{"formula": "Cu3Au-type MnZn3", "xc": "r²SCAN", "volume per atom [Å^3/atom]": 13.8, "observed": "volume = 14.38 Å³/atom (diffraction)"}
{"formula": "ordered SrSe0.5S0.5", "sg": "R-3m, #166", "case": "absolute temperature 300 K", "xc": "r²SCAN+rVV10", "intragranular κ_lat along the a axis (grain size 100 nm) [W/(m·K)]": 5.7, "b-axis κ_ph within one 100 nm crystallite [W/(m·K)]": 5.7, "κ_L along c in a single 100 nm grain [W/(m·K)]": 5.3}
{"formula": "Ga2Te5", "sg": "I4/m", "xc": "r²SCAN", "calculated E_g (direct) [eV]": 1.339, "observed": "Ga2Te5 (I4/m): smallest direct gap = 1.36 eV (film, optical absorption corrected for scattering)"}
{"formula": "GaPtZr", "sg": "P-62m, #189", "xc": "r²SCAN", "average net Bader charge per Zr atom [e]": 1.77, "average net Bader charge per Pt atom [e]": -1.91, "average net Bader charge per Ga atom [e]": 0.13}
{"formula": "HfLa2P4Zr", "sg": "P2/m, #10", "xc": "r²SCAN", "46 component of the elastic stiffness tensor in Voigt notation [GPa]": 29.7}
{"formula": "HfTiTa14", "sg": "Cmmm", "xc": "r²SCAN", "Fermi-level DOS including spin-orbit effects [per eV per atom]": 1.40, "cohesive energy with SOC [eV per atom]": 7.20}
{"formula": "BiF6Tl", "sg": "Fm-3m, #225", "case": "-2.4% [001] uniaxial strain", "xc": "GLLB-SC", "calculated E_g (direct) [eV]": 4.349}
{"formula": "AgBC4N4", "sg": "P-43m, #215", "xc": "r²SCAN", "calculated band gap [eV]": 4.62}